Calculated properties

compound; space group; case; functional; remark; result; experiment
MgRhSn; F-43m, #216; -; a learned potential, Reuss's bound at 300 K, on a structure that the potential relaxed and DFT didn't; -; Reuss-averaged bulk modulus BR at 300 K (ML potential) 97.1 GPa; -
boron subphosphide (B6P); R-3m, #166; biaxially strained by +2.4% in the (0001) plane; HSE06@PBE; doubtful: the k-points may have missed a band edge, or a crossing of bands; calculated energy band gap 3.3 eV; unstrained B6P (R-3m): band gap = 3.35 eV